At the r²SCAN level, NiCoHf₄P₂ (Pm, No. 6) shows an atomic volume of 16.1 Å^3/atom. According to r²SCAN, Gd2Fe3Ni7 (Cmmm) has an atomic volume of 14.0 Å^3/atom. At the HISS level, NiAg3 (I4/mmm) shows an atomic volume of 15.8 Å^3/atom. At the PBEsol level, VZrCaSrO₆ (F4̄3m, No. 216) shows an atomic volume of 12.3 Å^3/atom. According to r²SCAN, Ag₄MgY₃ (P4/mmm, No. 123) has an atomic volume of 22.6 Å^3/atom. According to r²SCAN, AcSbF₈ (P2₁/m, No. 11) has an atomic volume of 16.4 Å^3/atom. At the PET-MAD-S 1.6+D3(BJ) (machine-learned potential) level, NaAlP2Se6 (C2) shows an atomic volume of 24.0 Å^3/atom. At the r2SCAN+rVV10 level, SnScNaCl₆ (P3̄1c, No. 163) shows an atomic volume of 25.9 Å^3/atom. At the PET-MAD-S 1.6 (machine-learned potential) level, Ag8Ge (I4/mmm) shows an atomic volume of 17.5 Å^3/atom. According to PBEsol, Ta3NbCo2 (Fmm2) has an atomic volume of 15.1 Å^3/atom. According to PBEsol, defect chalcopyrite CdAl2Te4 (I-4) has an atomic volume of 31.7 Å^3/atom. According to r2SCAN+rVV10, AgHg2InSe4 (Cm) has an atomic volume of 28.1 Å^3/atom. According to r²SCAN, AuAg₃Ba₃ (C2/m, No. 12) has an atomic volume of 33.3 Å^3/atom. At the optPBE-vdW level, GaCu₂Mg (C2/m, No. 12) shows an atomic volume of 14.7 Å^3/atom. According to r²SCAN, ZnMgBa₂ (P4/mmm, No. 123) has an atomic volume of 37.6 Å^3/atom. At the r2SCAN+rVV10 level, Nb₄Ti (C2/m, No. 12) (+1.6% uniaxial strain along [100]) shows an atomic volume of 17.8 Å^3/atom. At the r²SCAN level, Au₃NaCs₄ (Pmm2, No. 25) shows an atomic volume of 45.1 Å^3/atom. According to r2SCAN+SOC, Ag₇Ir (Fm3̄m, No. 225) (+1.5% biaxial strain in the (001) plane) has an atomic volume of 16.8 Å^3/atom. According to PET-MAD-S 1.6 (machine-learned potential), wurtzite CdSe (-1.5% uniaxial strain along [11-20]) has an atomic volume of 28.7 Å^3/atom. In experiments on unstrained CdSe (P63mc), the volume is 28.05 Å³/atom (diffraction). According to r²SCAN, Hg₂MgTe₃ (Cmc2₁, No. 36) has an atomic volume of 34.9 Å^3/atom. At the r2SCANh level, In₆Bi₁₇LuO₃₆ (P1, No. 1) shows an atomic volume of 16.3 Å^3/atom. At the SCAN level, monoclinic Ti₂La₂O₇ shows an atomic volume of 12.7 Å^3/atom. Experimentally, it has a volume of 12.65 Å³/atom (diffraction). At the PBEsol level, AlZr₄AsN₂ (P6̄m2, No. 187) shows an atomic volume of 15.8 Å^3/atom. At the r²SCAN level, Zn₂Cu₁₅Ca₂ (R3̄m, No. 166) shows an atomic volume of 13.8 Å^3/atom.